| formula | space group | case | method | remark | result | lab value |
|---|---|---|---|---|---|---|
| cubic KTaO3 | - | P4mm starting geometry | RPA@r2SCAN | doubtful: it includes the strain energy of another functional's geometry | E_form -2.88 eV per atom | formation enthalpy -1408 kJ/mol, or -2.919 eV/atom (perovskite, powder, calorimetry) |
| Pnma Li3PO4(101) on I-42d CuAlTe2(001) | - | - | r2SCAN+rVV10 with HSE06 band edges | - | ΔEv (Li3PO4 relative to CuAlTe2) -2.85 eV; ΔEc (Li3PO4 relative to CuAlTe2) 3.00 eV | - |
| RbIrTe2 | R-3m | - | WC | - | computed direct band gap 0.880 eV | - |
| LaNiRhSbP | P4/nmm | - | r2SCAN | - | real part of the dielectric function at 633 nm 4.2; imaginary part of the dielectric function at 633 nm 19 | - |